Computed values

formula & symmetry & system & functional & remark & result & experiment \\
\hline
NiCu4 & No. 87 & +2.4% (001) biaxial strain, out-of-plane dimension fixed & r2SCAN+rVV10 & - & electronic density of states near the Fermi level (within about 0.2 eV) 0.425 states/eV per atom; E_strain 14.37 meV atom⁻¹; average in-plane stress (σxx + σyy)/2 (tensile > 0) 8.169 GPa & - \\
YZrN2 & No. 166 & - & r2SCAN+D3(BJ)+SOC & - & electronic density of states near the Fermi level (within about 0.2 eV) 0.230 states/eV per atom; average Fermi velocity 8.467 10⁵ m/s & - \\
La2Fe2O3S2 & I4/mmm & spins alternating (101) planes & PBEsol & - & electronic density of states near the Fermi level (within about 0.2 eV) 0.691 states/eV per atom; largest on-site spin moment 2.973 μB; total energy with respect to the ferromagnetically initialised solution 31.43 meV per Fe atom & La2Fe2O3S2 (anti-Sr2MnO2Mn2Sb2 type, tetragonal, I4/mmm): ordered moment 3.3 μB (for Fe, 1.8 K, neutron powder diffraction) \\
ZrTaNb & No. 156 & - & PBEsol & - & electronic density of states near the Fermi level (within about 0.2 eV) 1.393 states/eV per atom; average Fermi velocity 2.936 10⁵ m/s & - \\
WPt2Al & P4/mmm & - & LDA & - & electronic density of states near the Fermi level (within about 0.2 eV) 0.657 states/eV per atom; average Fermi velocity 4.391 10⁵ m/s & - \\
TiMo5Ge2 & No. 115 & at p = 12 GPa & PBEsol & - & electronic density of states near the Fermi level (within about 0.2 eV) 0.436 states/eV per atom & - \\
NbCrCo & No. 74 & at p = 6 GPa & r2SCAN & - & electronic density of states near the Fermi level (within about 0.2 eV) 1.221 states/eV per atom & - \\
Ba3Sr2Ca(100) surface & No. 65 & 9.9 Å thick film & HSE06 & doubtful & electronic density of states near the Fermi level (within about 0.2 eV) 1.050 states/eV per atom & - \\
TaRuCo & No. 194 & - & PBEsol & doubtful: the average over energy may be far from the value at the Fermi level itself, and can even change the other way & electronic density of states near the Fermi level (within about 0.2 eV) 0.661 states/eV per atom & - \\
NiGaAl & No. 216 & - & r2SCAN & - & electronic density of states near the Fermi level (within about 0.2 eV) 0.404 states/eV per atom; average Fermi velocity 9.631 10⁵ m/s; intraband plasma frequency ωp (isotropic average) 8.313 eV; ρ × λ (directional average) 7.158 10⁻¹⁶ Ω m² & - \\
ordered SmAgZn0.5Hg0.5Ga2 & No. 21 & - & rVV10+U & - & electronic density of states near the Fermi level (within about 0.2 eV) 0.492 states/eV per atom; electron spin polarization in an energy window around EF -2.52 %; largest on-site spin moment 5.940 μB & - \\
CuAg & No. 191 & - & optB86b-vdW & - & electronic density of states near the Fermi level (within about 0.2 eV) 0.310 states/eV per atom & - \\